First-principles data

compound; space group; functional; remark; result; experiment
PtBi2O6; P312, trigonal; r2SCAN+rVV10; -; computed minimum direct band gap 0.50 eV; -
LiCaMgSiN3; C2/m; HSE06; -; "computed minimum direct band gap 4.63 eV; computed band gap including spin-orbit coupling 4.20 eV"; LiCaMgSiN3 (C2/m): band gap 4.6 eV (powder, doped, UV/vis reflectance edge)
In5TlS6; P21/m, monoclinic; HSE06; -; "computed minimum direct band gap 1.83 eV; computed band gap including spin-orbit coupling 1.70 eV"; -
CrSbS3; Pnma, orthorhombic; HSE06; -; "computed minimum direct band gap 2.10 eV; computed band gap including spin-orbit coupling 1.59 eV"; band gap 0.9 eV (resistivity against temperature)
CdI2-type VCl2; P-3m1; r2SCANh; -; computed minimum direct band gap 3.88 eV; -
BiMgO5P; P21/c, monoclinic; HSE06; -; "computed minimum direct band gap 5.48 eV; computed band gap including spin-orbit coupling 4.78 eV; computed direct band gap with SOC 4.83 eV"; -
MgSrBaS3; Pnma, orthorhombic; HSE06; -; "computed minimum direct band gap 3.29 eV; computed band gap including spin-orbit coupling 3.28 eV"; -
NbTaO5; Cc, monoclinic; HSE06; -; computed minimum direct band gap 4.49 eV; -
BaPdI4O12; P1, triclinic; HSE06; -; "computed minimum direct band gap 3.92 eV; computed band gap including spin-orbit coupling 3.78 eV; computed direct band gap with SOC 3.81 eV"; band gap 1.97 eV (UV-vis diffuse reflectance)
PmPuO4; R-3m; HSE06; 4f levels left out; computed minimum direct band gap 2.80 eV; -
GaSr3P3; Cmce, orthorhombic; HSE06; -; "computed minimum direct band gap 1.38 eV; computed band gap including spin-orbit coupling 1.37 eV"; -
C12H10Cl2N2Zn; P-1, triclinic; HSE06; -; "computed minimum direct band gap 3.27 eV; computed band gap including spin-orbit coupling 3.15 eV"; -